Simulation summary

With r2SCAN, we obtain for FePTa4 (space group P4/nbm, tetragonal) a largest atomic moment of 1.47 μB, a magnetisation of 0.00 T, a size of the spin polarisation at Fermi level of 0.0 % and a lead of parallel spins over the best other order of -34.2 meV per magnetic atom. Calculations on Na2Te (space group Fm-3m) with PBEsol yield a calculated smallest direct gap of 2.020 eV. With PET-OMAD-S (machine-learned potential), we obtain for rhombohedral Al4C3 (at 20 GPa) an elastic constant C44 of 112.3 GPa, a Poisson's ratio (Hill average) of 0.286, a longitudinal speed of sound in a polycrystal of 10.92 km/s, a transverse speed of sound in a polycrystal of 5.982 km/s and an elastic Debye temperature of 910.6 K. With HSE06, we obtain for B2CsO6Pa (space group Pmn21, orthorhombic) a calculated least direct gap of 5.39 eV and a calculated band gap with spin-orbit coupling of 4.85 eV. With PBE, we obtain for Cl8FeP (space group F-43m, cubic) a largest atomic moment of 3.63 μB, a magnetisation of 0.00 T and a lead of parallel spins over the best other order of -3 meV per magnetic atom. In the lab, OZn (P63mc) shows a volume of 11.80 Å³/atom (diffraction). Calculations on B3 OZn with r2SCAN yield a volume of 11.9 Å³/atom. With r2SCAN+D4, we obtain for AlBrI2 (space group C2/m, monoclinic) a lattice energy of 84.3 kJ/mol. With PBEsol, we obtain for CMoNTa (space group P4/mmm, tetragonal) a resistivity times mean free path, ρλ (in the basal plane) of 4.436 10⁻¹⁶ Ω m² and a resistivity times mean free path, ρλ (along c) of 9.473 10⁻¹⁶ Ω m².